formula	unit-cell volume (measured) [Å³]
KTe (P63/mmc, 8 atoms per cell, diffraction)	341.6
NaVH2I2O9 (P21, Z = 2, 293 K, diffraction)	408.1
CaCN2 (R-3m, hexagonal axes, Z = 3, diffraction)	174.5
SrV6O11 (P63/mmc, 36 atoms per cell, diffraction)	385.2